First-principles data

Task: estimate the DFT (r2SCAN) result for ordered LaNiGe₀.₅Si₀.₅ (space group P-6m2, hexagonal).
Answer: C_abs/V of a small sphere in water (400–700 nm) 24 μm²/μm³ and C_abs/V of a small sphere in water (700–1350 nm) 6.1 μm²/μm³

Task: estimate the DFT (r2SCAN) result for glassy Sn₀.₆₇W₀.₁₉Ga₀.₁₄Ox (remark: a learned potential made the glass).
Answer: DC dielectric constant 14.399

Task: estimate the DFT (r2SCAN) result for In3AlSb4 (space group P-4m2) (remark: without LO-TO splitting).
Answer: highest-frequency Γ mode without LO–TO splitting 307 cm^-1

Q: What does r²SCAN with HSE06 band edges give for a Vac_O center in beta-VAgO₃ (space group Cm, monoclinic) (2a site (0.43, 0, 0.85), in equilibrium with the host's decomposition products)?
A: The formation energy with the Fermi level at midgap is 1.13 eV.

Q: What does r²SCAN+rVV10 with HSE06 band edges give for a F_O center in MoMgTeO₆ (space group P2₁2₁2, orthorhombic) (Wyckoff position 4c at (0.22, 0.67, 0.11), growth conditions giving the defect its lowest formation energy)?
A: The formation energy with the Fermi level at midgap is 0.41 eV.

Task: estimate the a dielectric-dependent hybrid+SOC result for the PbHfO₃/SrHfO₃ heterojunction, pseudomorphic on SrHfO₃(001).
Answer: valence band offset (PbHfO₃ relative to SrHfO₃) 1.249 eV, theoretical energy gap of PbHfO₃ 3.588 eV and theoretical energy gap of SrHfO₃ 6.437 eV

Task: estimate the r²SCAN+U+rVV10 result for CuPb₂O₂Cl₂ (space group I4/mmm, tetragonal).
Answer: energy above the hull (EAH) 32 meV per atom, volumetric mass density 7.69 g/cc and spin-orbit-corrected formation energy per atom -1.115 eV/atom

Q: What does HSE06 with spin-orbit coupling give for Pb₂Ra₅Te₄ (space group R-3m, rhombohedral)?
A: The difference between the direct and fundamental band gaps (HSE06+SOC) is 0.09 eV, the Eg(HSE06) − Eg(HSE06+SOC) is -0.26 eV and the HSE06 gap w/o SOC is 0.00 eV.

Task: estimate the DFT (r2SCAN) result for AuGeSe (space group Pca2₁, orthorhombic).
Answer: CIELAB lightness 78, CIELAB red-green coordinate a* -1, color parameter b* 6 and C* (CIELAB color) 6

Task: estimate the DFT (r2SCAN) result for LaCo2Cu (space group Pmmn).
Answer: plasma energy ħω_p 2.60 eV, r.m.s. Fermi speed 3.12 ×10⁵ m/s, resistivity–mean free path product (ρλ) 25.6 ×10⁻¹⁶ Ω m², minimum plasma energy ħω_p 1.30 eV, ωp,max 3.48 eV and electrical resistivity times electron mean free path (ρ·λ) for transport along the best axis 16.2 ×10⁻¹⁶ Ω m²

Task: estimate the DFT (r2SCAN) result for RbPuAs₂O₈ (space group P-1, triclinic).
Answer: magnitude of ms(Pu) with SOC 2.59 μB

Q: What does DD-r²SCANH with spin-orbit coupling give for ZrSc₂O₅ (space group Pnma, orthorhombic)?
A: The theoretical bandgap energy is 4.94 eV.

Task: estimate the r²SCAN+rVV10 result for CsLiTiCl6 (space group P312).
Answer: atomic volume 29.8 A^3/atom

Q: What does CCSD(T) embedded in RPA+ give for migration of the Cu interstitial in α-quartz GeO₂ (charge state +1) (remark: this method missed its lab check)?
A: The migration barrier along [0 0 1] is 0.14 eV.

Task: estimate the r²SCAN with HSE06 band edges result for a Hᵢ center in ordered CuBSe₀.₅S₁.₅ (space group C2, monoclinic) (Δμ at the growth limit of lowest defect ΔHf).
Answer: formation energy with the Fermi level at midgap 1.87 eV

Q: What does r²SCAN+rVV10 give for glassy La₀.₃₁Ge₀.₂₇Ti₀.₂₇Ta₀.₁₅Ox (remark: a learned potential made the glass)?
A: The Cahill–Pohl κ_min at room temperature is 0.87 W m⁻¹ K⁻¹, the Cahill-Pohl minimum thermal conductivity at high temperature is 0.96 W m⁻¹ K⁻¹, the longitudinal speed of sound is 4.84 km/s and the vT is 2.49 km/s.

Q: What does r²SCAN+rVV10 give for SnPbLi₂I₆ (space group R3, rhombohedral)?
A: The energy above the hull (EAH) is 26 meV per atom, the cohesive energy of the solid is 2.75 eV/atom, the volumetric mass density is 5.05 g/cc and the spin-orbit-corrected formation energy per atom is -0.858 eV/atom.

Task: estimate the PBEsol0 result for Cu₃I₂ClBr₆ (space group C2/m, monoclinic) (at the lattice parameters of Ag₃I₂ClBr₆).
Answer: theoretical minimum direct band gap 1.404 eV

Task: estimate the r²SCAN+rVV10 with HSE06 band edges result for a Cl_Se center in trigonal Se (space group P3₁21, trigonal) (Δμ at the growth limit of lowest defect ΔHf).
Answer: defect formation energy ΔHD,q (q = +1, EF = EV) 0.96 eV, defect formation energy ΔHD,q (q = 0, EF = EV) 1.43 eV and defect formation energy ΔHD,q (q = -1, EF = EV) 2.29 eV

Q: What does linear response in r²SCAN give for InY₃N₃ (space group P4/mmm, tetragonal) (spin-orbit: if heavy)?
A: The EPC constant λ is 0.66.

Q: What does SevenNet-l3i5 (machine-learned potential) give for Hf₂B (space group R3m, rhombohedral) (remark: without LO-TO splitting)?
A: The highest-frequency Γ mode without LO–TO splitting is 716 cm^-1.

Task: estimate the DFT (r2SCAN) result for Al₃Ag₅Sr₂ (space group Ibam, orthorhombic).
Answer: imaginary part of the dielectric constant due to interband transitions at 3 eV 6.3 and imaginary part of the dielectric constant due to interband transitions at 5 eV 3.6

Q: What does DFT (r2SCAN) give for Cl as an interstitial at the interface of C49-TiSi2(010) on Si0.5Ge0.5(001) (1.62×10¹⁴ per cm²) (remark: the Fermi level reaches a band edge; a lone dopant may differ; an idealized interface; this method failed its lab check)?
A: The dopant-induced shift of the electron Schottky barrier is 0.16 eV.

Q: What does DFT (r2SCAN) give for Cu₆Ca₂P₅ (space group I4/mmm, tetragonal) ((001) biaxial strain, ε = -1.6%)?
A: The theoretical bandgap energy is 0.00 eV.
When unstrained Cu6Ca2P5 (I4/mmm) is measured, the band gap is 0 eV (a metal, no gap).

Q: What does DFT (r2SCAN) give for GaSc₃Li₄S₈ (space group R-3m, rhombohedral)?
A: The effective mass of electrons in the (001) plane is 0.27 m_0 and the electron effective mass along c is 1.9 m_0.

Q: What does DFT (r2SCAN) give for PtAsP (space group P2₁3, cubic)?
A: The largest ωLO among the polar modes is 417 cm^-1.

Q: What does HSE06+SOC give for BiLaS₃ (space group P2₁/m, monoclinic)?
A: The Seebeck coefficient at zero doping and T = 900 K is -292 uV/K.

Q: What does hybrid DFT (HSE06) give for SnIn₂MgBr₆ (space group R3, rhombohedral)?
A: The theoretical bandgap energy is 3.35 eV.

Task: estimate the DFT (r2SCAN) result for CrAgTeO₆ (space group Cc, monoclinic) (at T = 600 K).
Answer: median speed of heat-carrying phonons along the lowest-κ direction 1.7 km/s and median phonon scattering time for heat-carrying modes in the direction of poorest heat conduction 6.2 ps

Q: What does r²SCAN+rVV10 with HSE06 band edges give for hexagonal BeO(10-10) grown on rhombohedral Sr₂NBr(10-14)?
A: The valence band offset (BeO relative to Sr₂NBr) is -3.21 eV and the conduction band offset (BeO relative to Sr₂NBr) is 3.50 eV.

Task: estimate the DFT (r2SCAN) result for a V_Zn⁰ center in Zn₉Pd₂Ca₃ (space group Immm, orthorhombic) (in the zinc-rich limit).
Answer: E_form 0.93 eV

Task: estimate the DFT (r2SCAN) result for InZn₆Ca₂ (space group P-3m1, trigonal).
Answer: Ca-3d N(EF) per eV per Ca atom 0.42, Zn-3d N(EF) per eV per Zn atom 0.006, In-5s N(EF) per eV per In atom 0.037 and In-5p N(EF) per eV per In atom 0.43